| formula | space group | system | method | remark | result | experimental value |
|---|---|---|---|---|---|---|
| GaAl3N4 | Pmn21 | N on Al's site, site 2a at 0 0.83 0.5 | r2SCAN with HSE06 band edges | - | (4-/3-) transition level above the valence band 4.89 eV; (4-/3-) transition level below the conduction band 0.07 eV | - |
| La₅Ru₁₉Sb₁₂ | P-62m, no. 189 | - | r2SCAN | - | total magnetic moment per atom 0.0 μ_B/atom | - |
| Rb₃Ac₂BiS₆ | C2/m, no. 12 | Zr_Ac | r2SCAN+rVV10 with HSE06 band edges | further charges may be stable | luminescence band width at 300 K for capture of a hole by the defect with charge 0 0.41 eV | - |
| Y₅Sc₂ | C2/c, no. 15 | - | r2SCAN | - | cell volume per atom 31 A^3/atom | - |
| Bi₃SbTe₆ (1 0 -1) surface | P2₁/m, no. 11 | Te-terminated, with Bi beneath, from the bulk band edges | r2SCAN+rVV10 | - | E_vac − E_VBM 5.2 eV | - |
| CoIr3Ga4 | I4/mmm | - | r2SCAN | - | D(E_F) with spin-orbit interaction 0.26 per eV per atom | - |
| KAu3TiSe4 | P-43m | - | r2SCAN+rVV10 shifted to the HSE06 gap | - | static refractive index n(0) 2.75; optical permittivity ε_opt 7.55; real refractive index (589 nm) 3.16; direct absorption onset at α = 1 μm⁻¹ 1.68 eV; calculated offset of the absorption onset above the band gap 0.78 eV; direct absorption onset at α = 10 μm⁻¹ 2.44 eV | - |
| LaSe2F | C2/m | - | r2SCAN with spin–orbit coupling | - | magnitude of the valence-band spin splitting 0.00 meV; VB spin-splitting coefficient α 0.00 eV Å; conduction-band spin splitting 0.00 meV; conduction-band spin-splitting coefficient α 0.00 eV Å | - |
| YZnSi | P6₃/mmc, no. 194 | - | r2SCAN | - | ω_p 3.66 eV; r.m.s. Fermi speed 5.07 ×10⁵ m/s; λ × ρ_0 19.5 ×10⁻¹⁶ Ω m²; plasma frequency along the direction where it is lowest 2.61 eV; largest principal value of ω_p 4.09 eV; best-axis ρλ 15.9 ×10⁻¹⁶ Ω m² | - |
| 4H-SnS2 | P63mc | Bi substituting for S (site 2 of 2), 1 in 16 | r2SCAN+D3(BJ) | - | substitution energy E_sub 2.3 eV | - |
| Na₂ZnS₂ | Ibam, no. 72 | electron transport | HSE06 with spin–orbit coupling | - | absolute Seebeck coefficient S(T = 900 K) at doping level N = 1e+18 cm⁻³ -468 μV/K; absolute Seebeck coefficient S(T = 900 K) at doping level N = 1e+19 cm⁻³ -274 μV/K; absolute Seebeck coefficient S(T = 900 K) at doping level N = 1e+20 cm⁻³ -108 μV/K | - |
| Rb2CaNpTe4 | P2/m | - | r2SCAN+rVV10 | - | E_hull 40 meV per atom; E_coh per atom 3.77 eV atom⁻¹; density 5.25 g/cm^3; ΔH_f (incl. SOC) -1.423 eV atom⁻¹ | - |
| Zr₂Pd₉Bi | P4/mmm, no. 123 | - | r2SCAN | - | shear modulus of elasticity 63.6 GPa; tensile modulus 169 GPa; Poisson ratio 0.33; density 11.4 g/cm^3; bulk modulus under hydrostatic loading 164 GPa; A_U 0.18 | - |
| SrLaAu4 | Immm | - | r2SCAN | - | calculated band gap with SOC 0.00 eV | - |
| monoclinic GaTe | - | O_Te, 4i site, fractional coordinates 0.34, 0, 0.32, growth regime where this defect forms most readily | r2SCAN+rVV10 with HSE06 band edges | - | energy of defect formation with the Fermi level at the gap centre 1.29 eV | - |
| rutile GeO2 | P42/mnm | Mn on Ge's site | r2SCAN with HSE06 band edges | - | ZPL energy for hole capture by the -1 charge state 3.20 eV; lattice reorganization energy λ (h⁺ capture, initial q = -1) 0.95 eV; average vibrational quantum for hole capture by a center of charge -1 88 meV; lower limit of the Huang-Rhys parameter for hole capture at q = -1 10.8; classical barrier for nonradiative hole capture in charge state -1 1.33 eV; peak photon energy emitted if hole capture by the -1 charge state is radiative 2.25 eV | - |
| LaFeSi₂ | Cmcm, no. 63 | - | r2SCAN | - | per-atom electron population of the occupied La(5d) states 2.4; occupied La 5d band centre relative to E_F -2.67 eV; per-atom electron population of the occupied La(4f) states 0.2; occupied La 4f band centre relative to E_F -1.86 eV; per-atom electron population of the occupied Fe(3d) states 6.8; occupied Fe 3d band centre relative to E_F -2.33 eV | - |
| RbAsOF₂ | P2₁2₁2₁, no. 19 | - | r2SCAN | - | ΔH_f -2.2 eV atom⁻¹ | - |
| Ag₆GeO₄(SO₄) | I4₁/amd, no. 141 | p-type carriers | r2SCAN with spin–orbit coupling | The undoped crystal's own electrons and holes change the coefficient by 10 μV/K or more up to 10²⁰ per cm³ at 300 K, up to 10²⁰ at 600 K and up to 10²¹ at 900 K, and the second set's often at heavier doping and lower temperature too. Those values, of which some even have their sign reversed, hang on the gap, and on giving electrons and holes the same relaxation time. r2SCAN can close a real gap. HSE06 gives these bands a gap of 0.78 eV | highest power factor normalised by the relaxation time at 600 K with a Seebeck coefficient of magnitude no less than 100 microvolts per K 6.3 ×10¹⁰ W/(m K² s) | - |
| AgNbO₃ | Pbcm, no. 57 | geometry optimized with r2SCAN | G0W0@r2SCAN, plus r2SCAN's shift by spin-orbit coupling | - | calculated direct gap E_g^dir 3.31 eV | band gap = 2.8 eV (polycrystal, UV-vis absorption) |
| C40 TaSi₂ | - | - | r2SCAN | - | average Bader volume of Ta 13.8 Å^3; average Bader volume of Si 14.7 Å^3 | - |
| rhombohedral AgTaO₃ | R3c, no. 161 | - | PBEsol | - | ΔH_f -2.0 eV atom⁻¹ | - |
| Hf₂CrAl₃ | P6₃/mmc, no. 194 | - | r2SCAN | metallic, and in good metals electrons carry most of the heat | ratio of bulk to shear moduli (K/G) 1.26; compressional wave velocity 5.67 km s⁻¹; shear wave velocity 3.52 km s⁻¹; average sound velocity 3.88 km s⁻¹; T_Debye 448 K; amorphous limit of the lattice thermal conductivity 1.1 W m⁻¹ K⁻¹ | - |
| SrBiTaO6 | P-31c | (10-12) surface, ending in 2 O over O | r2SCAN | - | surface energy per unit area 0.8 J m-2 | - |
| Li₂AcPuSe₄ | P2/m, no. 10 | - | r2SCAN+rVV10 | - | b-axis hole mass m_h,b 4.8 m_e; m_h* along [101] 10 m_e | - |
| amorphous Hf66Sc22Si12 oxynitride with 22% N | - | - | r2SCAN | a learned potential made the glass | static dielectric constant 19.544 | - |
| La₆CoRu | R-3, no. 148 | - | r2SCAN | - | shear modulus of elasticity 12.3 GPa; tensile modulus 32.9 GPa; Poisson ratio 0.33; density 6.12 g/cm^3; bulk modulus under hydrostatic loading 33.0 GPa; A_U 0.67 | - |
| amorphous B₂O₃-Na₂O-SiO₂-ZnO (molar ratio 46.8:14.5:29:9.7) | - | - | r2SCAN+rVV10 | a learned potential made the glass | average Z*(B) 2.17 e; average Z*(Na) 1.10 e; average Z*(O) -1.56 e; average Z*(Si) 3.15 e; average Z*(Zn) 1.98 e | - |
| KNaSi₂O₅ | P2₁/c, no. 14 | - | r2SCAN | - | ν of the strongest IR band 961 cm-1; integrated intensity of the strongest infrared absorption band 1089 km/mol; combined IR intensity of all vibrational modes 4951 km/mol; max. polar LO freq. 1163 cm-1 | - |
| koechlinite (Bi₂MoO₆) | - | - | PBEsol | - | total magnetic moment per atom 0.0 μ_B/atom | - |
| B1 CaPo | - | - | r2SCAN+rVV10 | - | (111) surface energy (lowest-energy termination) 0.914 J m-2 | - |
| BaRu3Ge6 | Cmcm | - | r2SCAN | - | reflectivity at 450 nm 46 %; reflectivity at 550 nm 43 %; reflectivity at 633 nm 42 %; reflectivity at 650 nm 43 % | - |